Calculated properties

- Li₇O₂N (Immm): DFT-PBE density 1.90 g/cm³, energy above competing phases 109 meV/atom, cohesive energy 3.43 eV/atom
- IrLaTe (P2₁3): DFT-PBE density 9.50 g/cm³, energy above competing phases 267 meV/atom, cohesive energy 5.52 eV/atom, states at Fermi level 0.01 per eV per atom
- FeLiO₂ (P4/mbm): r2SCAN+U largest atomic moment 3.83 μB, magnetisation 0.00 T, lead of parallel spins over the best other order -266 meV per magnetic atom [experimental value: FeLiO2 (tetragonal, I41/amd): ordered moment 4.5 μB (for Fe, 77 K)]
- ReNa₄O₄N (I4): DFT-HSE06 theoretical least direct gap 4.05 eV
- Hf2Ge (I4/mcm): DFT-r2SCAN volume 19.2 Å³ per atom
- CaB₂O₄(II): DFT-r2SCAN density 2.88 g/cm³, energy above competing phases -10 meV/atom, cohesive energy 6.62 eV/atom [experimental value: density 2.885 g/cm³ (calciborite, X-ray density)]
- Fe₂GeO₄ (Fd3̄m): r2SCAN+U volume 10.7 Å³ per atom [experimental value: volume 10.63 Å³/atom (diffraction)]
- TiO2(B) (C2/m): r2SCAN+rVV10 density 3.74 g/cm³, energy above competing phases 13 meV/atom, cohesive energy 6.90 eV/atom [experimental value: density 3.73 g/cm³ (TiO2(B), monoclinic); TiO2 (phase not stated): cohesive energy 435 kcal/mol]
- ScLiS₂ (R3̄m), pressurized to 8 GPa: optB88-vdW theoretical band gap 1.16 eV
- Nb5Pt3B (P63/mcm): DFT-r2SCAN formation energy -0.64 eV per atom
- AlBP₂ (P4̄m2), -2% strain applied along the [100] axis: PBE+D3 energy relative to the unstrained cell 4.176 meV/atom, uniaxial stress, positive in tension -4.267 GPa
- delafossite GaCuO₂: MACE-MPA-0 (machine-learned potential) formation energy -1.47 eV per atom
- HgVAl4Se8 (F-43m): PET-OMat-S (machine-learned potential) bulk modulus 64 GPa
- ZnLi₂Cl₄ (I4̄): r2SCANh theoretical band gap 6.25 eV
- WMo2S6 (Cm), sheet, 1 layer: SevenNet-l3i5+D3(BJ) (machine-learned potential) cleavage energy 0.54 J/m²
- GaBAs₂ (R3m): DFT-PBEsol bulk modulus 93 GPa